{"formula": "Zr7Ni6", "sg": "R-3m", "xc": "SevenNet-l3i5 (machine-learned potential)", "V/N [Å³/atom]": 17}
{"formula": "RbAuF6", "sg": "R-3m", "xc": "PBEsol", "V/N [Å³/atom]": 17}
{"formula": "ordered Mg0.75Zn0.25O", "sg": "P-6m2", "xc": "r2SCAN", "V/N [Å³/atom]": 11}
{"formula": "HfNbAl", "sg": "Imma", "xc": "r2SCAN", "V/N [Å³/atom]": 19}
{"formula": "LaGa6", "sg": "P4/mmm", "xc": "HSE06", "V/N [Å³/atom]": 20}
{"formula": "Al2CO", "sg": "R-3m", "case": "at 6 GPa", "xc": "r2SCAN", "V/N [Å³/atom]": 10}
{"formula": "TbRhSb", "sg": "Pnma", "xc": "r2SCAN", "V/N [Å³/atom]": 21}
{"formula": "Ag2SeO4", "sg": "Fddd", "xc": "r²SCAN+rVV10", "V/N [Å³/atom]": 14, "experiment": "volume 14.60 Å³/atom (diffraction)"}